At the r2SCAN+U level, V3TiO8 (P1) shows a phonon entropy S_ph(50 K) of 6 J/(mol K), a phonon entropy S_ph(100 K) of 34 J/(mol K), a phonon entropy S_ph(200 K) of 115 J/(mol K), a phonon entropy S_ph(298 K) of 192 J/(mol K), a phonon entropy S_ph(600 K) of 366 J/(mol K) and a phonon entropy S_ph(1000 K) of 511 J/(mol K).

According to PBEsol+DMFT, VNbCs2S4 (P-6m2) has a coefficient of the T-linear term in the electronic heat capacity of 2.744 mJ/(mol K²).

At the PBEsol+DMFT level, CaFeNiSi2 (I-4m2) shows a coefficient of the T-linear term in the electronic heat capacity of 7.275 mJ/(mol K²).

According to PET-OMAD-S (machine-learned potential), AgPtMo6 (Pm-3) has a lowest optical phonon frequency at Γ (imaginary shown as negative) of 88.17 1/cm, an orientation-averaged linear thermal expansion coefficient α_L(300 K) of 7.333 ppm/°C, a heat-capacity-weighted average of the mode Grüneisen parameters at 300 K of 2.186, a C_p(300 K) of 191.20 J/(mol K) and a S_298.15 of 260.80 J/(mol K).

According to r2SCAN meta-GGA, Ir2MgGe2 (P4/nmm) has an energy above the convex hull of 79 meV/atom, a cohesion energy of 5.13 eV atom⁻¹, a N(E_F) of 0.31 per eV per atom, a γ_band of 3.65 mJ/(mol K²), a D_calc of 10.84 g cm⁻³ and an E_form (SOC) of -0.363 eV atom⁻¹.

At the r2SCAN+rVV10 level, La4Te2S3 (Cmce) shows an energy above the convex hull of 86 meV/atom, a cohesion energy of 5.65 eV atom⁻¹, a N(E_F) of 0.24 per eV per atom, a γ_band of 5.13 mJ/(mol K²), a D_calc of 6.01 g cm⁻³ and an E_form (SOC) of -2.182 eV atom⁻¹.

At the PBEsol+DMFT level, AlMn2B2 MAB phase shows a coefficient of the T-linear term in the electronic heat capacity of 17.230 mJ/(mol K²).

According to PET-MAD, harmonic, on a structure that the potential relaxed and DFT didn't, RuCsClO4 (F-43m) has an upper-to-lower edge frequency ratio of the lowest phonon band gap (machine-learning potential, 1 if no gap) of 2.66, a zero-point energy from a machine-learned potential of 52.8 meV/atom and a vibrational contribution to the entropy at T = 298 K (ML potential) of 266.7 J/(mol K).

At the r2SCAN meta-GGA level, TiVCr (I4mm) shows an energy above the convex hull of 60 meV/atom, a cohesion energy of 4.23 eV atom⁻¹, a N(E_F) of 0.91 per eV per atom, a γ_band of 6.42 mJ/(mol K²) and a D_calc of 5.77 g cm⁻³.

At the r2SCAN meta-GGA level, BaPd5Ag7 (Imm2) shows an energy above the convex hull of 25 meV/atom, a cohesion energy of 3.47 eV atom⁻¹, a N(E_F) of 0.30 per eV per atom, a γ_band of 9.2 mJ/(mol K²) and a D_calc of 9.86 g cm⁻³.

According to r2SCAN+rVV10, MnRb2P2S6 (P2_1/c) has a phonon entropy S_ph(50 K) of 62 J/(mol K), a phonon entropy S_ph(100 K) of 146 J/(mol K), a phonon entropy S_ph(200 K) of 276 J/(mol K), a phonon entropy S_ph(298 K) of 366 J/(mol K), a phonon entropy S_ph(600 K) of 544 J/(mol K) and a phonon entropy S_ph(1000 K) of 681 J/(mol K).

At the r2SCAN+DMFT at 600 K with a fixed double counting level, ZnFeTi (P3m1) (double counting: fixed, bands: r2scan, kelvin: 600) shows a magnetic-ion contribution to the states at the poorer edge of the DMFT gap (0 if there is no gap or a wide band sets it) of 0.00 % and an electronic heat capacity coefficient by DMFT of 17.1 mJ/(mol K²).

At the r2SCAN meta-GGA level, TiMnIrSi (F-43m) shows a C_v(50 K) of 11.2 J/(mol K), a C_v(100 K) of 40.4 J/(mol K), a C_v(200 K) of 75.6 J/(mol K), a C_v(298 K) of 87.6 J/(mol K), a C_v(600 K) of 96.4 J/(mol K) and a C_v(1000 K) of 98.4 J/(mol K).

According to PBEsol+DMFT, CoRuHfSc (F-43m) has a coefficient of the T-linear term in the electronic heat capacity of 4.872 mJ/(mol K²).

At the r2SCAN meta-GGA level, ZnAu2AgSr (I-4m2) shows an energy above the convex hull of 57 meV/atom, a cohesion energy of 3.06 eV atom⁻¹, a N(E_F) of 0.38 per eV per atom, a γ_band of 4.50 mJ/(mol K²), a D_calc of 9.82 g cm⁻³ and an E_form (SOC) of -0.464 eV atom⁻¹.

At the r2SCAN+U level, CrNb3P6O24 (R3) shows a C_v(50 K) of 78 J/(mol K), a C_v(100 K) of 207 J/(mol K), a C_v(200 K) of 415 J/(mol K), a C_v(298 K) of 541 J/(mol K), a C_v(600 K) of 724 J/(mol K) and a C_v(1000 K) of 796 J/(mol K).

According to r2SCAN meta-GGA, Au5Sn with silver occupying 4 out of 20 gold sites and gallium occupying 1 out of 4 tin sites has a (V_compound − V_elements)/V_elements of -3.87 %, a ΔH_f of -0.0592 eV/atom and an E(compound) − E(competing phases) of 0.0073 eV/atom.

As measured, BiPO4 (monoclinic, P21/c) has a standard entropy of 123 J/(mol K). At the DFT (PBEsol) level, BiPO4 (Cmcm) shows a lowest optical phonon frequency at Γ (imaginary shown as negative) of 22.09 1/cm, an orientation-averaged linear thermal expansion coefficient α_L(300 K) of 7.244 ppm/°C, a heat-capacity-weighted average of the mode Grüneisen parameters at 300 K of 0.818, a C_p(300 K) of 105.60 J/(mol K) and a S_298.15 of 126.72 J/(mol K).

At the PBEsol+DMFT level, the (110) facet of Ni3Sr2 (Cmce) (6.7 Å slab) shows a coefficient of the T-linear term in the electronic heat capacity of 25.145 mJ/(mol K²).

At the r2SCAN+U+rVV10 level, Rb4NaCr3Br12 (Im-3m) shows an energy above the convex hull of 10 meV/atom, a N(E_F) of 0.08 per eV per atom, a γ_band of 3.6 mJ/(mol K²) and a D_calc of 4.16 g cm⁻³.

At the r2SCAN, harmonic level, NbHfC2 (R-3m) shows a r2SCAN ratio of the top to the bottom of the first phonon gap (1 if gapless) of 1.82, a zero-point energy (r2SCAN) of 69.1 meV/atom and a vib. entropy (298 K, r2SCAN) of 75.6 J/(mol K).

At the r2SCAN meta-GGA level, ScY5 (Cm) shows an energy above the convex hull of 24 meV/atom, a cohesion energy of 4.08 eV atom⁻¹, a N(E_F) of 0.86 per eV per atom, a γ_band of 12.12 mJ/(mol K²) and a D_calc of 4.20 g cm⁻³.

At the r2SCAN meta-GGA level, TmZnGa (P63/mmc) shows an energy above the convex hull of 34 meV/atom, a N(E_F) of 0.37 per eV per atom, a γ_band of 2.61 mJ/(mol K²) and a D_calc of 8.79 g cm⁻³.

According to a learned potential, harmonic, at constant volume, on a structure that the potential relaxed and DFT didn't, La2YTa3O12 (C2/c) has a harmonic heat capacity at 298 K by a learned potential of 342 J/(mol K).

According to r2SCAN meta-GGA, Fe3Ce4B6 (R-3m) has an energy above the convex hull of 18 meV/atom, a cohesion energy of 5.53 eV atom⁻¹, a N(E_F) of 0.64 per eV per atom, a γ_band of 19.6 mJ/(mol K²) and a D_calc of 7.34 g cm⁻³.

Experimentally, CoZr2 (I4/mcm) has a Sommerfeld coefficient of 27.99 mJ/(mol K²) (at a low temperature, by calorimetry). At the PBEsol+DMFT level, CoZr2 (I4/mcm) shows a coefficient of the T-linear term in the electronic heat capacity of 9.135 mJ/(mol K²).

At the r2SCAN meta-GGA level, PdPr2BaO5 (P4/mbm) shows a phonon entropy S_ph(50 K) of 22.5 J/(mol K), a phonon entropy S_ph(100 K) of 73.8 J/(mol K), a phonon entropy S_ph(200 K) of 167.4 J/(mol K), a phonon entropy S_ph(298 K) of 237.6 J/(mol K), a phonon entropy S_ph(600 K) of 380.7 J/(mol K) and a phonon entropy S_ph(1000 K) of 491.4 J/(mol K).

According to r2SCAN meta-GGA, BiAuPd (I4mm) has an energy above the convex hull of 111 meV/atom, a cohesion energy of 3.36 eV atom⁻¹, a N(E_F) of 0.36 per eV per atom, a γ_band of 2.58 mJ/(mol K²), a D_calc of 14.12 g cm⁻³ and an E_form (SOC) of -0.021 eV atom⁻¹.

At the r2SCAN meta-GGA level, LaMgZn2Ge2 (P-3m1) shows an energy above the convex hull of 60 meV/atom, a cohesion energy of 3.20 eV atom⁻¹, a N(E_F) of 0.29 per eV per atom, a γ_band of 4.14 mJ/(mol K²) and a D_calc of 6.12 g cm⁻³.

At the PBEsol+DMFT level, Ni3Pt (R-3m) ([1-100]–[0001] shear strain: +3%) shows a coefficient of the T-linear term in the electronic heat capacity of 71.84 mJ/(mol K²).

According to r2SCAN meta-GGA, Y2InSn (P21/m) has an energy above the convex hull of 19 meV/atom, a cohesion energy of 4.24 eV atom⁻¹, a N(E_F) of 0.68 per eV per atom, a γ_band of 6.40 mJ/(mol K²), a D_calc of 6.12 g cm⁻³ and an E_form (SOC) of -0.767 eV atom⁻¹.

According to r2SCAN meta-GGA, TbZnSn (P63/mmc) (remark: 4f levels left out) has an energy above the convex hull of 0.0 meV/atom, a N(E_F) of 0.15 per eV per atom, a γ_band of 1.08 mJ/(mol K²), a D_calc of 8.21 g cm⁻³ and an E_form (SOC) of -0.700 eV atom⁻¹.